DFT results

compound & symmetry & case & method & result & observed \\
\hline
Ge1 S1 Se1 & P3m1 & 2D sheet, 1-layer slab & PBE+D3(BJ) & cleavage energy Ecl 0.36 J/m² & - \\
Cu2 S2 Sr1 & P-3m1 & - & r²SCAN+rVV10 & mass density 5.07 g/cm^3; E_compound − E_competing phases 37 meV per atom; cohesion energy 4.36 eV per atom & - \\
CsAu(OH)2 & C2 & - & r2SCAN & mass density 5.05 g/cm^3; E_compound − E_competing phases 38 meV per atom; cohesion energy 3.44 eV per atom & - \\
Au1 In1 Pt1 Sn1 & P3m1 & - & PBE & V/N 22.0 A^3/atom & - \\
Ru1 Sc1 & Pm-3m & lattice fixed to that of TiRu & PBEsol & λ 0.341; 300 K electron mean free path 13.71 nm & - \\
B2 Rh3 Y1 & P6/mmm & - & r²SCAN+rVV10 & E_form -0.77 eV per atom & - \\
Br1 In1 & Cmcm & - & HSE06 & calculated Eg (direct) 1.87 eV & smallest direct gap = 2.33 eV (2 K, polarised reflection) \\
Cl6 Cs2 Ge1 & Fm-3m & - & rev-vdW-DF2 & V/N 29.4 A^3/atom & volume = 29.56 Å³/atom (diffraction) \\